{"formula": "LiScP2O7", "sg": "P21", "xc": "r²SCAN", "formation energy from the elements [eV/atom]": -2.8}
{"formula": "D022 titanium trialuminide", "case": "at a pressure of 3 GPa", "xc": "PET-OMAD-S (machine-learned potential)", "elastic constant C44 [GPa]": 99.98, "Hill-averaged Poisson ratio": 0.188, "longitudinal wave speed cL in a polycrystal [km/s]": 8.144, "isotropic aggregate VS [km/s]": 5.049, "elastic-constant Debye temperature TD [K]": 669.6, "lab value": "TiAl3 (I4/mmm) at ambient pressure: Poisson's ratio = 0.18; TiAl3 (tetragonal, I4/mmm) at ambient pressure: C44 = 92 GPa (single crystal); TiAl3 (I4/mmm) at ambient pressure: Debye temperature = 681 K (single crystal, 295 K, from elastic constants, ultrasonic velocities)"}